Formula	Space group	Case	Method	Remark	Result	experiment
Ni5GeSb	P4/mmm	-	r²SCAN	-	bulk elastic modulus 172 GPa	-
C16H14MnN8	P21/c	-	r²SCAN+rVV10	-	electron DOS mass m_de 4.4 m_0; effective density of states in the conduction band at 300 K 2.3e+20 per cm³; energy separation to the next conduction band of the same spin 0.00 eV; hole density-of-states effective mass 18 m_0; N_V (300 K) 1.9e+21 per cm³; spacing between the uppermost valence band and the next one of like spin 0.00 eV	-
VPd12Sb3	P4/mmm	-	r²SCAN	-	formation energy -0.34 eV/atom	-
Li3BP2O8 (1 0 -1)	P-1	-	r²SCAN	-	surface ionization energy 6.85 eV	-
NbIrZn	P-62m	-	r²SCAN	-	C11 364 GPa; C12 186 GPa; C13 152 GPa; C33 297 GPa; C44 60.0 GPa	-
YWN3	Ama2	-	r²SCAN	-	refractive index for light polarized along the a axis 2.719; refractive index for light polarized along the b axis 2.537; n (E ∥ c) 2.530	-
vanadium diselenide	R3m	-	v2-sregTM	doubtful: the average over energy may be far from the value at the Fermi level itself, and can even change the other way	DOS near E_F (about ±0.4 eV) 0.496 states/eV per atom	-
kotulskite (PdTe)	P63/mmc	Ir substituting for Pd, 1 in 16	PBEsol	-	energy of substitution 0.84 eV	-
Rh6Ga5Si	Immm	-	r²SCAN	-	ε_2^inter(0.5 eV) 27; ε_2^inter(0.75 eV) 17; ε_2^inter(1 eV) 15; ε_2^inter(1.25 eV) 16; ε_2^inter(1.5 eV) 14; ε_2^inter(2 eV) 14	-
Sr2BiAlS5	Cmc21	electrons	HSE06 with spin–orbit coupling	-	highest power factor normalised by the relaxation time at 300 K 8.5 ×10¹⁰ W/(m K² s); highest power factor normalised by the relaxation time at 600 K 17 ×10¹⁰ W/(m K² s); highest power factor normalised by the relaxation time at 900 K 21 ×10¹⁰ W/(m K² s)	-
CrB-type tantalum monoboride	-	-	the Boltzmann equation for a metal (r²SCAN, scaled by Ziman's formula, with PBEsol's spin-orbit correction)	-	ρ_ph(77 K) from Ziman's resistivity formula 1.11 uOhm cm	-
HfO2	Pca21	Zr on Hf's site next to a vacancy of Hf	PBE0	Zr_Hf–v_Hf(-4) may not be converged; Zr_Hf–v_Hf can rearrange into a lower defect	(−4/−2) charge transition level above the VBM 2.39 eV	-
amorphous In20As9Te71	-	-	r²SCAN with HSE06's shift	a learned potential made the glass	RI at 1550 nm 4.285	-
CdBeO2	Pna21	-	r²SCAN with spin–orbit coupling	-	hole-band spin splitting 0.00 meV; conduction-band spin splitting 0.00 meV	-
bismuth telluride	R-3c	-	r²SCAN+rVV10	-	in-plane electron effective mass m*_ab 0.19 m_0; m_e* along c 0.17 m_0	Bi2Te3 (rhombohedral tetradymite, R-3m): electron mass = 0.25 m_e (single crystal, in the basal plane, 300 K, time-resolved ARPES); Bi2Te3 (tetradymite, R-3m): electron mass = 0.58 m_e (density-of-states)
Fr3OI	P63/mmc	-	r²SCAN+rVV10	-	V_zz(I) -0.76 ×10²¹ V/m²; EFG asymmetry parameter η at the I site 0.00; magnitude of e²qQ/h at the I site 12.6 MHz; highest I NQR frequency 3.78 MHz	-
Sr2AgGa3	Fmmm	-	r²SCAN	-	plasma energy ħω_p 3.34 eV; √⟨v_F²⟩ 5.15 ×10⁵ m/s; electrical resistivity times electron MFP 25.7 ×10⁻¹⁶ Ω m²; lowest Drude plasma frequency 2.16 eV; maximum plasma energy ħω_p 3.86 eV; electrical resistivity times electron mean free path (ρ·λ) for transport along the best axis 20.7 ×10⁻¹⁶ Ω m²	-
CdAlSbSe	R3m	-	r²SCAN	doubtful	average high-frequency dielectric constant 8.200; polarization-averaged long-wavelength refractive index 2.864	-
bilayer strontium ruthenate	Ccce	-	r²SCAN	-	average phonon frequency of the Sr atoms 130 cm^-1; average phonon frequency of the Ru atoms 249 cm^-1; average phonon frequency of the O atoms 373 cm^-1	-
NASICON-type lithium titanium phosphate	-	free carriers (electrons)	HSE06 with spin–orbit coupling	The electrons are so heavy that they may hop rather than move in bands, which the calculation assumes	Seebeck coefficient at 600 K and a carrier concentration of 1e+18 cm⁻³ -824 μV K⁻¹; Seebeck coefficient at 600 K and a carrier concentration of 1e+19 cm⁻³ -626 μV K⁻¹; Seebeck coefficient at 600 K and a carrier concentration of 1e+20 cm⁻³ -428 μV K⁻¹; Seebeck coefficient at 600 K and a carrier concentration of 1e+21 cm⁻³ -232 μV K⁻¹	-
Ti(0001)/InTaO4(010) interface	-	-	r²SCAN+rVV10 with HSE06 band edges	-	electron barrier height 1.25 eV	-
glassy Ni61Zr27B12	-	-	r²SCAN	a learned potential made the glass	density 7.862 g cm⁻³; formation energy relative to the pure elements -0.344 eV/atom	-
In4Al4P5Sb3	Pm	neutral Al vacancy (site 1 of 4), 64-atom cell, from the pure elements	r²SCAN	doubtful	defect formation energy 3.35 eV	-
MgRh3In3	R-3m	-	r²SCAN	-	C11 211 GPa; C12 88.1 GPa; C13 83.7 GPa; C33 263 GPa; C44 47.4 GPa; C14 16.3 GPa	-
holmium digallide	P6/mmm	element: Ga	r²SCAN, harmonic	-	RMS displacement of Ga along one axis at 298 K (r2SCAN) 0.105 Å	-
double perovskite Sr2MnUO6	-	-	r²SCAN+U	-	average phonon frequency of the Sr atoms 130 cm^-1; average phonon frequency of the Mn atoms 191 cm^-1; average phonon frequency of the U atoms 171 cm^-1; average phonon frequency of the O atoms 354 cm^-1	-
Y3SbTe2	P-3m1	121Sb Mössbauer spectrum	r²SCAN+rVV10	-	Sb isomer shift relative to InSb 1.72 mm/s; quadrupole coupling eQV_zz at the Sb site -0.77 mm/s; V_zz(Sb) 1.77 ×10²¹ V/m²; EFG asymmetry parameter η at the Sb site 0.00	-
Y7Co2Se2	Imm2	-	r²SCAN	-	plasma energy ħω_p 1.06 eV; √⟨v_F²⟩ 1.30 ×10⁵ m/s; electrical resistivity times electron MFP 64.8 ×10⁻¹⁶ Ω m²; lowest Drude plasma frequency 0.48 eV; maximum plasma energy ħω_p 1.55 eV; electrical resistivity times electron mean free path (ρ·λ) for transport along the best axis 34.6 ×10⁻¹⁶ Ω m²	-
HfAuZn	P-62m	-	r²SCAN	-	ε_2^inter(3 eV) 13; ε_2^inter(5 eV) 11	-
Te2O3F2	P-1	-1% biaxial strain in the (001) plane	rVV10	without LO-TO splitting	highest-frequency Γ mode without LO–TO splitting 659 cm^-1	-
AlNbCN	P-6m2	-	r²SCAN	-	density 6.085 g cm⁻³; nearest-neighbor distance averaged over all atoms 2.124 Å; unit cell dimension a 3.000 Å; c lattice constant 10.21 Å; mean distance between the aluminum site and the 6 closest atoms 2.101 Å	-
matlockite-type neodymium oxychloride	-	neodymium interstitial (Nd_i)	r²SCAN with HSE06 band edges	-	zero-phonon line for hole capture in charge state +2 3.60 eV; Franck–Condon relaxation energy on hole trapping by the +2 charge state 0.80 eV; average phonon energy ⟨ħω⟩ for hole trapping at a defect of charge +2 42 meV; lower bound on the Huang–Rhys factor S for hole capture in charge state +2 19.1; classical nonradiative hole-trapping barrier (defect charge +2 before capture) 2.46 eV; emission peak energy for radiative hole capture in charge state +2 2.80 eV	-